Calculated properties

Task: estimate the r2SCAN+rVV10 result for Sr2TaN3 (strontium tantalum nitride) [No. 36].
Answer: mean refractive index change per unit pressure 4.62 10⁻³ per GPa, max. stress optical coefficient (SOC) 4.83 per TPa, maximum M2 (longitudinal acoustic mode) 8.55 10⁻¹⁵ s³/kg and maximum n⁷p²/(ρv) for Brillouin scattering 257 10⁻⁹ m² s/kg

Task: estimate the PBEsol result for hcp magnesium metal (+3% biaxial strain in the (0001) plane).
Answer: calculated band gap 0.0 eV
In the lab, unstrained Mg (hex, P63/mmc) shows a band gap of 0 eV (a metal, no gap).

Task: estimate the PET-OMAD-S (machine-learned potential) result for B2 GaRu [Pm-3m].
Answer: longitudinal sound speed in the polycrystalline material 5.537 km/s, speed of sound (shear waves, polycrystal) 2.903 km/s and θD^el 407.6 K

Task: estimate the r2SCAN result for lithium hydrogen sulfide [No. 129].
Answer: theoretical density 1.30 g/cm^3
Experimentally, LiHS (P42/mmc) has a density of 1.38 g/cm³.

Q: What does r2SCAN give for intermetallic Pt4Cu3In [No. 229]?
A: The theoretical density is 15.60 g/cm^3, the cohesive energy is 4.84 eV per atom and the DOS(EF) is 0.195 per eV per atom.

Q: What does HSE06 multiphonon and radiative capture coefficients in Shockley-Read-Hall statistics give for Ga17In19N36:Ca (10 nm thick)?
A: The log₁₀ τ_SRH is -7.18 s.

Q: What does r2SCAN+rVV10 give for half-Heusler HfIrSb?
A: The magnetic moment is 0.0 μ_B/atom.

Task: estimate the PBEsol result for tetragonal rutile stannic oxide (+3% biaxial strain in the (001) plane).
Answer: min. optical phonon freq. at Γ (imag. as negative) 125.5 cm-1, directionally averaged lattice thermal conductivity κL at room temperature 31.82 W/(m K), κ_lat ⊥ c at room temperature 23.14 W/(m K), lattice thermal conductivity κL along c at room temperature 49.17 W/(m K) and average κL at room temperature (isotopically pure) 33.41 W/(m K)
When unstrained SnO2 (P42/mnm) is measured, the thermal conductivity is 30.3 W/(m K) (ceramic, 311 K, 98% SnO2, bulk density 6.62 g/cm3) and the thermal conductivity is 98 W/(m K) (along c, 300 K). When unstrained SnO2 (rutile, P42/mnm) is measured, the thermal conductivity is 55 W/(m K) (in the basal plane).

Task: estimate the r2SCAN result for ReMn7N2 (rhenium manganese nitride) [No. 123].
Answer: volume 12 A^3/atom

Task: estimate the r2SCAN result for TaNb2N5 (tantalum niobium nitride) [No. 63].
Answer: theoretical density 7.06 g/cm^3, energy relative to competing phases -2 meV/atom and cohesive energy 6.74 eV per atom

Task: estimate the r2SCAN result for LiTbW2O8 (lithium terbium tungsten oxide) [No. 1].
Answer: rigidity modulus 23.8 GPa and Young's modulus 64.5 GPa

Task: estimate the a fit to the RPA's screening (on r2SCAN's bands) result for cadmium phosphorus triselenide [No. 148].
Answer: inverse screening length μ 1.23 Å⁻¹